Simulation summary

Q: What does r²SCAN with HSE06 band edges give for a N dopant on an O site in Ba2LaBiO6 (space group C2/m) (8j, frac. coords. 0.04 0.26 0.31)?
A: The no-phonon line energy for hole trapping by the defect in charge state -1 is 2.05 eV, the relaxation energy E_rel (hole capture, initial charge -1) is 0.89 eV, the mean phonon energy ħω for hole capture at q = -1 is 41 meV, the HR factor S, lower limit (h⁺ capture, charge state -1) is 21.8, the crossing-point barrier for nonradiative multiphonon hole capture by the center in charge state -1 is 0.37 eV and the E_em (radiative h⁺ capture, initial charge -1) is 1.16 eV.

Task: estimate the r²SCAN+rVV10 result for ordered BaCuSb0.5As0.5 (space group P-6m2).
Answer: N(E_F) with SOC 0.12 per eV per atom

Task: estimate the r²SCAN, for the best-conducting or the mean polarisation result for Li3BC2 (space group C2/m).
Answer: lowest plasmon energy (best-conducting or mean polarization) 3.44 eV

Task: estimate the HSE06 result for a randomly mixed alloy of YV0.25Co0.75O3 (space group Pnma).
Answer: computed E_gap 1.6 eV

Task: estimate the r²SCAN with HSE06 band edges result for a Ge dopant on a Sb site in half-Heusler ScPtSb (at the allowed chemical potentials that minimize its formation energy).
Answer: formation energy E_f of the defect with charge 0 for a Fermi level at the top of the valence band 0.07 eV and formation energy E_f of the defect with charge -1 for a Fermi level at the top of the valence band 0.09 eV

Task: estimate the r2SCAN result for CdMnP (space group P4/nmm).
Answer: lowest Γ-point phonon frequency excluding acoustic modes (imaginary reported as negative) 68.68 cm⁻¹

Task: estimate the r²SCAN+rVV10 result for K4Ce3TiS8 (space group R-3m).
Answer: computed E_gap 0.1 eV

Task: estimate the HSE06+BSE result for sodium dititanate (space group C2/m).
Answer: binding energy of the first direct exciton 1.523 eV, optical gap (lowest bright exciton) 3.877 eV and refractive index at λ = 589 nm from the Bethe–Salpeter equation 1.956

Q: What does r2SCAN give for Pt3AlO2 (space group R-3m) (remark: the magnetic order is undecided)?
A: The total magnetic moment per atom is 0.1 Bohr magnetons per atom.

Task: estimate the r²SCAN+rVV10 result for P63mc CdS(11-20) on Ia-3 Sc2O3(100).
Answer: ideal work of separation 1.03 J/m^2, minimum atom–atom distance between film and substrate 2.10 Å and interfacial dipole 1.61 eV

Q: What does r²SCAN+rVV10 give for CaPbSn2S4 (space group P2/m)?
A: The electron effective mass along [010] is 0.087 m_e, the conduction-band effective mass along the [101] axis is 0.14 m_e and the conduction-band effective mass along the [10−1] axis is 0.63 m_e.

Q: What does r2SCAN give for strontium lithium nitridoaluminate (space group P-1)?
A: The electron effective mass for density of states calculations is 0.59 m_e, the N_C (300 K) is 1.1e+19 cm⁻³, the energy separation between the two lowest conduction bands is 0.05 eV, the effective mass of holes is 1.3 m_e, the density of states effective mass of holes is 2.0 m_e and the valence-band effective DOS at 300 K is 7.1e+19 cm⁻³.

Q: What does r2SCAN give for SrCu2Sb2 (space group P4/nmm)?
A: The electronic DOS at the Fermi energy is 0.30 per eV per atom.

Task: estimate the r2SCAN result for La2NbO5 (space group I4/m).
Answer: electron band mass 0.33 m_e

Task: estimate the r2SCAN result for NbCoNiZn (space group F-43m).
Answer: atomic volume 13 Å³/atom

Q: What does r2SCAN give for AgMn(SeO4)2 (space group C2/m) (remark: has imaginary modes; without LO-TO splitting)?
A: The top zone-centre optical mode is 933 cm⁻¹.

Q: What does r²SCAN+U give for FeAs2O6 (space group C2/m) (at 300 K)?
A: The size of cubic forces relative to harmonic forces in per cent for classical thermal motion is 11, the four-phonon scattering as a percentage of all scattering of heat-carrying phonons is 4 and the 100 × κ_C/(κ_P + κ_C) is 1.

Q: What does r2SCAN give for a random alloy of Ni0.5Ru0.5Al (space group Pm-3m)?
A: The ΔE_mix is -47.9 meV per atom, the alloy interaction parameter is -0.383 eV per shared site, the mass per unit volume is 7.08 g/cm³ and the volume in excess of the Vegard's law prediction is 0.4 %.

Task: estimate the derived from AMSET without the carriers' screening of phonons (r²SCAN's bands fitted to HSE06's, with spin-orbit coupling), and from the phonons' Boltzmann equation (r²SCAN+rVV10) result for ordered In0.5Ga0.5Te0.5Se0.5 (space group R3m) (temperature: 300).
Answer: maximum n-type thermoelectric figure of merit at 300 K using the computed κ_L 0.06

Q: What does r²SCAN+SOC give for holes in CsSmS2 (space group R-3m)?
A: The Seebeck coefficient S at T = 600 K and doping concentration 1e+18 cm⁻³ is 680 uV/K, the Seebeck coefficient S at T = 600 K and doping concentration 1e+19 cm⁻³ is 483 uV/K, the Seebeck coefficient S at T = 600 K and doping concentration 1e+20 cm⁻³ is 295 uV/K and the Seebeck coefficient S at T = 600 K and doping concentration 1e+21 cm⁻³ is 153 uV/K.

Task: estimate the r²SCAN+SOC result for electrons as charge carriers in MgInGaTe4 (space group I-4).
Answer: peak τ-scaled power factor σS²/τ at 300 K under the constraint abs(S) ≥ 100 μV K⁻¹ 11 ×10¹⁰ W/(m K² s)

Q: What does r2SCAN give for NiPt2 (space group Cmcm)?
A: The d ln μ/d ln V of the magnetic moment μ is 0.81 and the modulus of hydrostatic compression is 241 GPa.

Q: What does r2SCAN give for YAgSe2 (space group P-421m)?
A: The lowest Γ-point phonon frequency excluding acoustic modes (imaginary reported as negative) is 37.09 cm⁻¹.

Task: estimate the r2SCAN result for the (010) surface of Gd4Al4O11 (space group Pm) (ending in half a plane of Gd2O over 2 O).
Answer: outward displacement of the outermost Gd atoms relative to the slab centre -0.21 Å and outward displacement of the outermost O atoms relative to the slab centre 0.06 Å

In experiments on HgIn2Te4 (I-42m), the electronic permittivity is 8.57 (defect stannite, single crystal, in the basal plane, 300 K, infrared reflectivity).
Q: What does r2SCAN give for defect stannite HgIn2Te4 (at the r2SCAN+rVV10 geometry)?
A: The ion-clamped dielectric constant is 9.85.

Task: estimate the PBE0 result for skutterudite rhodium triantimonide.
Answer: computed E_gap 0.7 eV

Q: What does r²SCAN+D3(BJ) give for Hf3TaS2Te5Se (space group Pm) (-3% biaxial strain parallel to (010))?
A: The lattice parameter a is 8.852 Å, the unit-cell parameter b is 3.801 Å, the unit-cell edge length c is 9.261 Å, the mass per unit volume is 7.981 g/cm³, the ⟨d_NN⟩ is 2.650 Å and the minimum first-shell coordination distance d_min of Ta is 2.595 Å.

Q: What does HSE06 give for a P vacancy defect in ordered HgGeAs0.5P1.5 (space group C2) (4c lattice site at (0.25, 0.24, 0.28) in reduced coordinates) (remark: further charges may be stable)?
A: The (-/+) CTL above the VBM is 0.37 eV and the (-/+) CTL below the CBM is 0.12 eV.

Experiment gives MgWO4 (P2/c) a refractive index of 2.016 (at 1064 nm, middle principal value, prisms).
Task: estimate the r²SCANh, of the electrons alone, at long wavelengths result for magnesium tungstate (space group C2/m).
Answer: birefringence magnitude 0.074 and n 1.813

Q: What does PBEsol+DMFT give for ordered BaFeRhSb0.5As1.5 (space group C2)?
A: The largest persistent d-electron local moment in the paramagnet is 0.592 μ_B, the max. instantaneous d moment is 1.920 μ_B and the quasiparticle mass enhancement is 1.422.

Q: What does r²SCAN+U give for Sr2FeO3Cl (space group P4/nmm) (T = 600 K)?
A: The median phonon group velocity (heat-carrying modes, minimum-κ direction) is 1.7 km s⁻¹ and the median lifetime of phonons carrying heat along the worst-conducting direction is 5.7 ps.

Task: estimate the PBEsol result for Cs6OSe2 (space group P-3m1) (pressurized to 1.5 GPa).
Answer: atomic volume 34 Å³/atom